Simulation summary

K2Ba3Br8 [Cmmm, orthorhombic] was studied in r²SCAN+rVV10, where its NN Ba–Br separation equals 3.17 Å and its NN K–Br separation equals 3.23 Å.
Hg2Zn3S5 [Imm2, orthorhombic] was studied in Stillinger-Weber (force field), where its polycrystalline shear modulus in the Voigt-Reuss-Hill approximation equals 23.65 GPa, its Young's modulus (Voigt–Reuss–Hill average) equals 64.32 GPa, its Poisson's ratio (Voigt–Reuss–Hill average) equals 0.360, its aggregate compressional wave velocity V_P equals 4.334 km/s, its transverse acoustic velocity v_T in polycrystalline form equals 2.027 km/s and its Debye temperature from elastic constants equals 243.0 K.
Al2TeSe4 [I4/m, tetragonal] was studied in DFT (r2SCAN), where its lattice constant a equals 7.691 Å, its c-axis lattice parameter equals 6.371 Å, its calculated density equals 4.383 g/cc, its mean NN distance equals 2.474 Å, its minimum first-shell coordination distance d_min of Te equals 2.841 Å and its maximum distance from Te to its first-shell neighbors equals 2.841 Å.
Within DFT (PBEsol), Ca2Pd2CuGe3 [Pm, monoclinic] is found to have a calculated energy band gap of 0.0 eV.
Y2RhGa6 [P-3m1, trigonal] was studied in DFT (r2SCAN), where its abs. cross section per particle volume (small sphere in water, 400–700 nm) equals 13 μm²/μm³ and its abs. cross section per particle volume (small sphere in water, 700–1350 nm) equals 4.7 μm²/μm³.
Within hybrid DFT (HSE06), oxygen at an interstitial site paired with a substitutional boron impurity in Si is found to have a binding energy E_b for B_Si^{-1} + O_i^{0} → (B_Si-O_i)^{-1} (> 0 is attractive) of 0.23 eV.
Within PBE+U, Cr2N [P-31m, trigonal] is found to have a spin moment at the Cr site of 2.94 Bohr magnetons.
a film of a-Sm0.6Ta0.4O1.9 on InP was studied in dielectric-dependent PBE0 (remark: a learned potential made the glass; this method failed its lab check; 4f levels left out), where its calculated gate dielectric bandgap equals 5.830 eV.
Tl2PaTaO6 [Fm-3m, cubic] was studied in DFT (r2SCAN), where its per-atom electron population of the occupied Pa(5f) states equals 1.5, its barycentre of the filled part of the Pa 5f band referenced to the valence band edge E_v equals -2.88 eV, its per-atom electron population of the occupied Ta(5d) states equals 2.3, its barycentre of the filled part of the Ta 5d band referenced to the valence band edge E_v equals -4.63 eV, its per-atom electron population of the occupied O(2p) states equals 4.8 and its barycentre of the filled part of the O 2p band referenced to the valence band edge E_v equals -3.08 eV.
ScNb3Fe3CoAl16 [P4mm] (double counting: fixed, bands: pbesol, kelvin: 600) was studied in PBEsol+DMFT at 600 K with a fixed double counting, paramagnetic, where its DMFT bandgap E_g in the PM phase equals 0.0 eV, its m*/m_band (DMFT) equals 2.09, its coefficient of the T-linear electronic heat capacity per formula unit in DMFT equals 93.4 mJ/(mol K²), its maximum persistent local magnetic moment along one axis in the paramagnetic state (DMFT) equals 1.24 Bohr magnetons and its largest DMFT instantaneous on-site magnetic moment (z component) equals 1.95 Bohr magnetons.
Pm-3m ZrRh3(100) on Pbca PdS2(001) was studied in r²SCAN+rVV10 (remark: this method failed a lab check: work of separation), where its work of separation equals 2.41 J/m².
Within r²SCAN+rVV10, Ba4SeS3 [Cmmm, orthorhombic] (T = 600 K) is found to have a median free path ℓ of the phonons that carry heat of 35 nm, a median heat-carrier speed of 1.9 km/s and a median phonon lifetime (heat-carrying modes) of 15 ps.
A sulfur-on-oxygen antisite in Ruddlesden–Popper Nd2Ti2O5S2 (2a site (0, 0, 0), most favorable growth conditions for the defect) was studied in r²SCAN with HSE06 band edges (remark: further charges may be stable), where its formation energy at the VBM for charge state +2 equals 1.11 eV and its formation energy at the VBM for charge state 0 equals 1.35 eV.
MgMnP2O7 [P-1] was studied in r²SCAN+U, where its magnitude of the Mn quadrupole coupling constant equals 59.6 MHz and its highest Mn NQR frequency equals 17.9 MHz.
Experiment gives CaSe (Fm-3m) a smallest direct gap of 4.9 eV, a band gap of 3.85 eV and a density of 3.806 g/cm³. rock-salt CaSe was studied in HSE06+D3, where its calculated smallest direct gap equals 3.95 eV, its calculated E_gap with SO coupling equals 2.71 eV, its calculated density equals 3.98 g/cc and its decomposition energy (negative if stable) equals -397 meV atom⁻¹.
Within DFT (r2SCAN), Pd2Au3 [P-3m1, trigonal] is found to have a magnetic moment of 0.0 μB per atom.